DFT results

CrSiTe3 (chromium silicon tritelluride) [R-3], two-dimensional crystal, layer count 2 / MACE-MPA-0+D3(BJ) (machine-learned potential) / energy of cleavage: 0.42 J/m^2
RbNa2ScF6 [P31c] / r²SCAN / D_calc: 3.20 g cm⁻³ / crystal binding energy relative to isolated atoms: 4.71 eV per atom
MnPdAu [Imm2] / r²SCAN / D_calc: 12.59 g cm⁻³ / decomposition energy (negative if stable): 21 meV/atom / crystal binding energy relative to isolated atoms: 3.97 eV per atom / DOS(EF): 0.31 per eV per atom
Ga2S3 (gallium sesquisulfide) [Cmc2_1] / r²SCAN+rVV10 / D_calc: 3.91 g cm⁻³ / decomposition energy (negative if stable): 65 meV/atom / crystal binding energy relative to isolated atoms: 3.81 eV per atom; vs experiment: Ga2S3 (Cc): cohesive energy 3.92 eV per atom (heats of formation); Ga2S3 (monoclinic, wurtzite superstructure, Cc): density 3.77 g/cm³
K2PtS2 [Immm] / r²SCAN+rVV10 / G: 23 GPa / Young's modulus E: 60 GPa
NaVO3 (sodium trioxovanadate(V)) [Cc] / r²SCAN / atomic volume: 11.0 Å³/atom; vs experiment: NaVO3 (Pnma): volume 13.85 Å³/atom (diffraction)
zinc-blende CdS [F-43m], +2.4% uniaxial strain along [111] / PET-OMat-S+D3(BJ) (machine-learned potential) / atomic volume: 25.4 Å³/atom; vs experiment: unstrained CdS (F-43m): volume 24.81 Å³/atom (diffraction)
hexagonal niobium diboride, uniaxial strain ε = -1% along [11-20] / r²SCAN / lowest zone-center optical phonon frequency (negative if imaginary): 418.1 1/cm / EPC constant λ: 0.796 / electron mean free path at room temperature: 6.710 nm; vs experiment: unstrained NbB2 (P6/mmm): electron–phonon coupling constant 0.36 (polycrystal, by McMillan's formula, McMillan formula from calorimetric Tc and Debye temperature)
CsCoFeO4 [I-4] / r²SCAN+U / D_calc: 3.72 g cm⁻³ / decomposition energy (negative if stable): 68 meV/atom
BaMn3O4 [I-42m], double counting: following, kelvin: 600 / PBEsol+DMFT at 600 K / smaller of the magnetic-ion shares of the valence and conduction band edge states in DMFT, taken as 0 when no gap exists or a wide band sets it: 0.0 %
Sb2S3 (antimony(III) sulfide) [R-3m], two-dimensional crystal, 1 monolayer / PBE+D3 / energy of cleavage: 0.38 J/m^2
AlN (aluminium nitride), ε_biax = -1% in the (0001) plane / GGA-PBEsol / isotropic average of the lattice thermal conductivity tensor at room temperature: 338.5 W m⁻¹ K⁻¹ / basal-plane (⊥ c) lattice thermal conductivity at room temperature: 349.8 W m⁻¹ K⁻¹ / lattice thermal conductivity parallel to c (300 K): 316.0 W m⁻¹ K⁻¹ / directionally averaged lattice thermal conductivity at room temperature without isotope scattering: 339.0 W m⁻¹ K⁻¹; vs experiment: AlN (P63mc): thermal conductivity 2.5 W/(cm K) (single crystal, 300 K, grown by sublimation); unstrained AlN (2H, P63mc): thermal conductivity 2.85 W/(cm K); unstrained AlN (P63mc): thermal conductivity 285 W/(m K) (300 K)
RaCd2P2 [I4/mmm] / HSE / calculated smallest direct band-gap energy Eg,dir: 1.13 eV
rock salt sodium bromide [Fm-3m], at 1.5 GPa / GW (G₀W₀@PBE) / calculated energy gap: 6.77 eV; vs experiment: NaBr (Fm-3m) at ambient pressure: band gap 7.7 eV (single crystal)
GdScAl6 [Fm-3m] / r²SCAN / D_calc: 4.16 g cm⁻³ / crystal binding energy relative to isolated atoms: 4.13 eV per atom / DOS(EF): 0.272 per eV per atom
Li2FeO3 [Immm] / r²SCAN+U / formation energy: -1.82 eV per atom
3R-CuRhO2 / GGA-PBEsol / calculated direct band gap: 0.998 eV
ScNbH4 [P4/mmm] / r²SCAN / D_calc: 4.73 g cm⁻³ / decomposition energy (negative if stable): 18 meV/atom / crystal binding energy relative to isolated atoms: 3.81 eV per atom / DOS(EF): 0.33 per eV per atom
HfTiO4 (hafnium titanate) [P-42_1m] / DFT-LDA / atomic volume: 11.1 Å³/atom
Ni3In2Se2 shandite, compare: mixture / BEEF-vdW / formation energy calculated with the BEEF-vdW functional: -0.290 eV per atom / Bayesian error estimate for the energy of formation (BEEF-vdW): 0.065 eV per atom / uncertainty in the energy above the competing-phase mixture: 54 meV/atom / ensemble fraction with E < E(competing-phase mixture): 44 %
Hg2SCN [P-1] / r²SCAN / high-frequency relative permittivity: 9.05
Lu2Cu2SeS3 [P3m1] / r²SCAN / D_calc: 6.78 g cm⁻³ / decomposition energy (negative if stable): 16 meV/atom / crystal binding energy relative to isolated atoms: 4.98 eV per atom
Hf3Ta2Ga4 [P63/mcm] / r²SCAN / net spin moment: 0.00 μB per atom
CsCaCl3 [R-3c] / G₀W₀@r²SCAN, before the exciton / calculated fundamental gap from G0W0 without electron–hole interaction: 8.56 eV
Ag2SiO3 (silver metasilicate) [P2_12_12_1] / r²SCAN+rVV10 / net spin moment: 0.00 μB per atom
Be2AlB4 [Immm] / r²SCAN / D_calc: 2.68 g cm⁻³ / decomposition energy (negative if stable): 137 meV/atom / crystal binding energy relative to isolated atoms: 5.09 eV per atom / DOS(EF): 0.12 per eV per atom
MgMn2Ni2Ge2 [P-4m2] / r²SCAN / D_calc: 6.59 g cm⁻³ / decomposition energy (negative if stable): 102 meV/atom / crystal binding energy relative to isolated atoms: 3.83 eV per atom / DOS(EF): 0.24 per eV per atom
MgCu2Ga [Fm-3m] / r²SCAN / integrated solar absorptance A_sol of an optically flat surface: 30 % / −ε′/ε″ (250 nm): 0.90 / reflectance at 250 nm: 57 % / visible light transmittance of a film 10 nm thick: 16 % / polarization contrast in reflectance at 250 nm: 0 points / ratio of the second-largest to the largest principal plasma energy: 1
YGaN2 [P-4m2] / DFT-LDA / electron effective mass m*: 0.23 m₀
CaZnSi2 [Cmcm] / DFT-LDA / D_calc: 3.77 g cm⁻³ / DOS(EF): 0.26 per eV per atom
MnBO3 [P2_1/c] / r²SCAN+U / D_calc: 4.15 g cm⁻³ / decomposition energy (negative if stable): 9 meV/atom
YNiAl2 [Cmcm] / r²SCAN / D_calc: 4.72 g cm⁻³ / decomposition energy (negative if stable): -39 meV/atom / crystal binding energy relative to isolated atoms: 4.67 eV per atom / DOS(EF): 0.38 per eV per atom